Simulation summary

| Compound | Symmetry | Case | expt. | Functional | Remark | Result |
|---|---|---|---|---|---|---|
| tetragonal FeCa<sub>2</sub>O<sub>3</sub>Cl | P4/nmm, No. 129 | biaxially strained by +2% in the (001) plane | unstrained FeCa2O3Cl (P4/nmm): ordered moment 3.89 μB (for Fe, 4 K, neutron powder diffraction) | LDA | - | mean density of states in a window of roughly ±0.4 eV centred on E<sub>F</sub> 0.310 states/eV per atom; electron spin polarization in an energy window around E<sub>F</sub> -72.47 %; maximum site-projected spin moment 3.822 μ_B |
| tetragonal Au<sub>2</sub>ScY<sub>2</sub> | P4/mbm, No. 127 | neutral Vac<sub>Sc</sub> center, 30-atom host supercell | - | HSEsol | - | mean density of states in a window of roughly ±0.4 eV centred on E<sub>F</sub> 0.823 states/eV per atom |
| orthorhombic Ni<sub>4</sub>Co<sub>5</sub>WMo<sub>2</sub> | Pmm2, No. 25 | at 6 GPa | - | r²SCAN | - | mean density of states in a window of roughly ±0.4 eV centred on E<sub>F</sub> 1.069 states/eV per atom |
| La2Rh4GaSn3 | C222 | - | - | optB88-vdW | - | mean density of states in a window of roughly ±0.4 eV centred on E<sub>F</sub> 0.717 states/eV per atom |
| rhombohedral MnVZr<sub>2</sub> | R-3m, No. 166 | same cell size and shape as Zr<sub>2</sub>VW | - | v2-sregTM | - | mean density of states in a window of roughly ±0.4 eV centred on E<sub>F</sub> 1.119 states/eV per atom; maximum site-projected spin moment 2.054 μ_B |
| trigonal Ta<sub>2</sub>Sn<sub>2</sub>SSe<sub>7</sub> | P3m1, No. 156 | biaxially strained by -1.6% in the (0001) plane | - | LDA | - | mean density of states in a window of roughly ±0.4 eV centred on E<sub>F</sub> 0.343 states/eV per atom |
| cubic AlNiCoNb | P-43m, No. 215 | - | - | WC | doubtful | mean density of states in a window of roughly ±0.4 eV centred on E<sub>F</sub> 0.756 states/eV per atom |
| A15 trimolybdenum silicide | - | Hf<sub>Mo</sub> center, 8.33% Hf doping | - | PBEsol | - | mean density of states in a window of roughly ±0.4 eV centred on E<sub>F</sub> 0.473 states/eV per atom |
| cubic Ga<sub>12</sub>PdY<sub>4</sub> | Im-3m, No. 229 | neutral N<sub>i</sub> center, 34-atom host supercell | - | r2SCAN+D3(BJ)-ATM | - | mean density of states in a window of roughly ±0.4 eV centred on E<sub>F</sub> 0.251 states/eV per atom |
| tetragonal Zn<sub>3</sub>Au<sub>4</sub>Mn | P4/mmm, No. 123 | - | - | r²SCAN | not the ground state | mean density of states in a window of roughly ±0.4 eV centred on E<sub>F</sub> 0.286 states/eV per atom; electron spin polarization in an energy window around E<sub>F</sub> -12.40 %; maximum site-projected spin moment 4.160 μ_B |
| tetragonal Al<sub>4</sub>CuMo | P4/mmm, No. 123 | Mn<sub>Cu</sub> center, 1 out of 4 | - | WC | - | mean density of states in a window of roughly ±0.4 eV centred on E<sub>F</sub> 0.596 states/eV per atom; electron spin polarization in an energy window around E<sub>F</sub> -11.75 %; net spin magnetic moment per cell 3.676 μ_B; maximum site-projected spin moment 2.802 μ_B |
| monoclinic Ag<sub>3</sub>Au<sub>8</sub> | C2/m, No. 12 | ε<sub>biax</sub> = +3% in the (001) plane, all other strains zero | - | LDA | - | mean density of states in a window of roughly ±0.4 eV centred on E<sub>F</sub> 0.281 states/eV per atom |